## Co₃Al₂ (space group P4/mmm)
MEAM (force field) results
mean atomic volume: 11.6 Å3/atom

## Sc3Ni6Ge2 (space group Im-3m), (110) surface
RPBE results
DFT (RPBE) adsorption energy for H*: -1.08 eV
DFT (RPBE) adsorption energy for S*: -3.16 eV
ΔE_H* − ΔE_S* (RPBE): 2.09 eV

## Cs₃Cu₂CdCl₉ (space group P-3m1)
HSE results
calculated band gap: 0.84 eV

## half-Heusler MgPtSb (space group F-43m)
MS1 results
mean atomic volume: 20.6 Å3/atom

## C14 Laves phase Na₂K
GGA-PBEsol results
bulk elastic modulus: 6 GPa

## CaIrF₆ (space group C2/m)
r²SCAN results
average iridium spin moment with its induced spin polarisation included: 1 Bohr magnetons

## KTlRuCl₆ (space group C2)
r2SCAN+rVV10 results
energy above the convex hull: 100 meV per atom
energy of cohesion: 3.19 eV per atom
mass per unit volume: 3.47 g/cm3
formation energy with SOC: -1.187 eV per atom

## LiUIBr4 (space group C2/m)
r2SCAN+U results
net spin moment: 0.00 μB/atom

## Mn₆Ni₁₆As₇ (space group Fm-3m)
r²SCAN results
ε″(633 nm): 16

## Li2TaNbO6 (space group R3), Nb on Ta's site
r2SCAN with HSE06 band edges results
remark: further charges may be stable
(4+/3+) defect level above the top of the valence band: 0.89 eV
(4+/3+) defect level below the bottom of the conduction band: 4.21 eV
(3+/0) defect level above the top of the valence band: 0.91 eV
(3+/0) defect level below the bottom of the conduction band: 4.19 eV
(0/−) defect level above the top of the valence band: 4.57 eV
(0/−) defect level below the bottom of the conduction band: 0.54 eV

## titanium dibromide (TiBr₂) (space group P-3m1)
HSE results
lattice constant a: 3.892 Å
lattice parameter c: 7.114 Å
lab value: a = 3.63 Å

## TlCuO (space group I4₁/a), temperature: 900, bands: hse06, carriers: electrons, doping: 19
strained cells' levels (r2SCAN, without spin-orbit coupling) results
electron DP constant: 1.3 eV

## alpha-iron tetraphosphide
r2SCANh results
enthalpy of formation: -0.30 eV per atom

## melt-quenched amorphous gallium-iron (75 at.% Ga and 25 at.% Fe)
r²SCAN results
remark: a learned potential made the glass
dens.: 6.94 g/cm3

## Li₃Ni₃O₃F₅ (space group Cm)
r2SCAN+U results
conduction-band effective mass: 1.60 m_e

## PbSi5C4Ge2 (space group P3m1)
SCAN results
calculated band gap: 0.00 eV

## CeNpN₂Te (space group I4mm)
r²SCAN results
energy offset ΔE to the next same-spin valence band: 0.15 eV

## KLiCdO₂ (space group P3m1)
MACE-MPA-0 (machine-learned potential) results
min. optical phonon freq. at Γ (imag. as negative): 90.38 1/cm

## KNaZn₂Sb₂ (space group P-3m1)
GGA-PBEsol results
min. optical phonon freq. at Γ (imag. as negative): 42.60 1/cm

## arsenic selenide (As₂Se₃) (space group C2/m), native selenium interstitial (Seᵢ), in the growth environment that most promotes this defect
r2SCAN+rVV10 with HSE06 band edges results
remark: further charges may be stable
formation energy with the Fermi level at midgap: 1.54 eV

## Tm₂YbS₄ (space group Pnma)
r²SCAN results
Yb local moment (Tm 4f moments not included): 0.07 Bohr magnetons

## tungsten (111)/1L antimony telluride contact
r2SCAN+rVV10 results
remark: the sheet didn't stay whole
work per unit area to rigidly separate the interface: 4.14 J/m²
interfacial separation d_int: 1.69 Å
contact work function: 4.22 eV
vacuum level (VL) shift due to the added sheet: 0.384 eV

## CaPbCdO2Cl2 (space group Cm)
MACE-MPA-0+D3(BJ) (machine-learned potential) results
enthalpy of formation: -1.88 eV per atom

## cobalt phosphosulfide (CoPS) (space group P2₁3)
r²SCAN results
average electronic part of the relative permittivity: 17.05
orientationally averaged refractive index in the long-wavelength limit: 4.129
double refraction (n_e − n_o): 0.000